1. C19H14F6N2 in P-1, at 1.5 GPa: r2SCAN+rVV10 volume 9.0 Å³/atom [measured: C19H14F6N2 (P-1) at ambient pressure: volume 10.38 Å³/atom (90 K, diffraction)]
2. Cr4Mo2V3 in P-3m1, pressurized to 5 GPa: DFT-r2SCAN density of states within about 0.2 eV of the Fermi level 0.523 states/eV per atom